Tl4Ba3Se5 (R-3m)
functional: r2SCAN+rVV10
bulk modulus B0: 26 GPa

rhombohedral AlSn2TaO6 (R3)
functional: HSE06
calculated bandgap: 3.45 eV

rock-salt barium telluride (Fm-3m)
functional: HSEsol
average volume per atom: 42.2 Å³/atom
experiment: volume 42.62 Å³/atom (diffraction)

GdAgS2 (R-3m)
functional: r2SCAN+rVV10
ρ_calc: 6.40 g/cc
ΔE vs. competing phases: 28 meV per atom
cohesive energy (E_coh): 4.91 eV per atom

Al2O3 (Pna21)
functional: DD-r2SCANH
calculated bandgap: 9.08 eV
experiment: Al2O3 (phase not stated): band gap 8.8 eV (direct)

tetragonal NiSi3P4 (I-42m), biaxially strained by -1% in the (001) plane
functional: LDA
strain energy: 2.007 meV per atom
direction-averaged in-plane stress σip (positive for tension): -1.787 GPa

BeAl2O4 (Pnma)
functional: r²SCAN
self-trapping energy of the hole polaron: 0.80 eV
STH level depth: 2.49 eV

tetragonal ZrMoCo4Ga2 (P4/mmm)
functional: r²SCAN
ρ_calc: 8.87 g/cc
ΔE vs. competing phases: 3 meV per atom
cohesive energy (E_coh): 4.76 eV per atom
electronic DOS g(EF): 0.19 per eV per atom